| formula | space group | system | functional | result | lab value |
|---|---|---|---|---|---|
| orthorhombic Al₄CO₄ | Cmc2₁ | - | MS-PBEl | theoretical lowest direct band-gap energy E_dir 4.424 eV | - |
| triclinic CsSiTe₃ | P-1 | - | HISS+SOC | theoretical lowest direct band-gap energy E_dir 2.119 eV; polycrystalline shear modulus in the Voigt-Reuss-Hill approximation 6.19 GPa; modulus of elasticity (Hill average) 15.48 GPa; isotropic Poisson ratio (VRH) 0.249; v_L (polycrystal) 2.058 km s⁻¹; polycrystalline transverse sound velocity 1.189 km s⁻¹ | - |
| monoclinic Zn₂Sb₂O₇ | C2/m | under uniaxial strain of +1.2% in the [001] direction | r2SCAN50 | theoretical lowest direct band-gap energy E_dir 6.926 eV | - |
| pyrochlore Ta₂Ca₂O₇ | - | at p = 2.5 GPa | WC+SOC | theoretical lowest direct band-gap energy E_dir 2.309 eV | - |
| Sc2InAl3N6 | P-3m1 | -0.8% biaxial strain in the (0001) plane | SCAN0 | theoretical lowest direct band-gap energy E_dir 4.218 eV; energy difference ΔE with respect to the unstrained lattice 2.593 meV/atom; avg. in-plane stress (+ = tension) -5.041 GPa | - |
| tetragonal ordered CuIn₀.₅Ga₀.₅S₂ | I-4 | under uniaxial strain of -1.5% in the [110] direction | MS2 | theoretical lowest direct band-gap energy E_dir 0.683 eV | - |
| tetragonal InTe | I4/mcm | - | SCAN | theoretical lowest direct band-gap energy E_dir 0.263 eV | band gap 0.22 eV (polycrystal, optical absorption) |
| rhombohedral RhNaS₂ | R3m | - | HSEsol+SOC | theoretical lowest direct band-gap energy E_dir 2.128 eV; reciprocal of the direction-averaged inverse hole effective mass 1.498 m_e | - |